Compound & Space group & Case & Functional & Remark & Result & experiment \\
\hline
Li$_{2}$CuGa & P4/nmm, #129 & - & r2SCAN & - & density 4.42 g cm⁻³; formation energy with respect to competing phases 92 meV atom⁻¹; cohesive energy 2.63 eV/atom & - \\
VZn$_{3}$ & Pm$\bar{3}$m, #221 & at a pressure of 2 GPa & LDA & - & calculated band gap E$_{g}$ 0.00 eV & - \\
SrPd$_{5}$ & P6/mmm, #191 & - & rSCAN & - & DOS near E$_{F}$ (about ±0.2 eV) 0.877 states/eV per atom & - \\
BiScTe$_{3}$ & C2/m, #12 & - & r2SCAN+rVV10 & - & enthalpy of formation -0.81 eV/atom & - \\
calcium cyanamide & R$\bar{3}$m, #166 & +1.5% equibiaxial strain in (0001) & r2SCAN & without LO-TO splitting & highest-frequency Γ mode without LO–TO splitting 2090 cm-1 & unstrained CaCN2 (R-3m): highest zone-centre phonon = 2031 cm⁻¹ (powder, IR absorption) \\
Sr$_{3}$MgO$_{4}$ & Pm$\bar{3}$m, #221 & - & PBEsol+D3(BJ) & - & Voigt–Reuss–Hill shear modulus 71.72 GPa; Young's modulus (Voigt–Reuss–Hill average) 176.2 GPa; ν$_{VRH}$ 0.228; polycrystalline longitudinal elastic wave velocity v$_{l}$ 6.513 km/s; shear sound speed (polycrystalline) 3.864 km/s; θ$_{D}$ from elastic constants 514.6 K & - \\
zinc-blende indium(III) phosphide & - & (111)-plane biaxial strain: +2%, cell clamped out of plane & PET-OMat-S (machine-learned potential) & - & E(ε) − E(0) 9.130 meV atom⁻¹; half-trace of the in-plane stress tensor (compression negative) 2.623 GPa & - \\
Hf$_{2}$NiAl$_{3}$ & R$\bar{3}$m, #166 & - & r2SCAN & - & density 8.54 g cm⁻³; cohesive energy 5.27 eV/atom & - \\
Cs5MnS4 & I222 & - & PBE & - & density 3.37 g cm⁻³; formation energy with respect to competing phases 33 meV atom⁻¹; cohesive energy 2.96 eV/atom & - \\
YBiO2Cl2 & - & sheet & PBE & doubtful: it includes the strain energy of another functional's geometry & enthalpy of formation -2.15 eV/atom & - \\
CsLiBeCl$_{4}$ & I$\bar{4}$, #82 & - & r2SCAN+rVV10 & - & density 2.42 g cm⁻³; formation energy with respect to competing phases 52 meV atom⁻¹; cohesive energy 3.67 eV/atom & - \\
K$_{2}$BaCrCl$_{6}$ & P$\bar{1}$, #2 & - & r2SCAN+rVV10 & - & average volume per atom 27.6 Å3/atom & - \\
BaZn$_{2}$Ge$_{2}$ & I4/mmm, #139 & - & r2SCAN & - & density 6.35 g cm⁻³; cohesive energy 2.99 eV/atom; D(E$_{F}$) 0.155 per eV per atom & - \\
rock-salt barium telluride & Fm$\bar{3}$m, #225 & - & r2SCAN & - & average volume per atom 44.1 Å3/atom & volume = 42.62 Å³/atom (diffraction) \\
Cs$_{2}$NaMoBr$_{6}$ & Fm$\bar{3}$m, #225 & - & r2SCAN+rVV10 & - & density 4.43 g cm⁻³; formation energy with respect to competing phases 7 meV atom⁻¹; cohesive energy 3.29 eV/atom & - \\
Ta$_{2}$TiC$_{3}$ & I4/mmm, #139 & - & rSCAN & doubtful: it includes the strain energy of another functional's geometry & enthalpy of formation -0.90 eV/atom & - \\